Simulation summary

Experimentally, LiI (Fm-3m) has a shear modulus of 10.89 GPa (rock salt, single crystal, 295 K, Hill average of single-crystal constants, ultrasonic pulse), a Young's modulus of 27.45 GPa (NaCl structure, polycrystal, 298 K, Voigt-Reuss-Hill average of single-crystal constants, from single-crystal elastic constants), a Poisson's ratio of 0.264 (single crystal, 300 K), a C11 of 28.5 GPa (NaCl type, 298 K, adiabatic) and a C12 of 14 GPa (single crystal, 298 K). When rocksalt LiI is calculated with r²SCAN, the isotropic modulus of rigidity is 13.6 GPa, the Young's modulus (isotropic average) is 33.5 GPa, the Poisson's ratio of a randomly oriented polycrystal is 0.232, the C<sub>11</sub> is 35.7 GPa, the C<sub>12</sub> is 13.5 GPa and the C<sub>13</sub> is 13.5 GPa.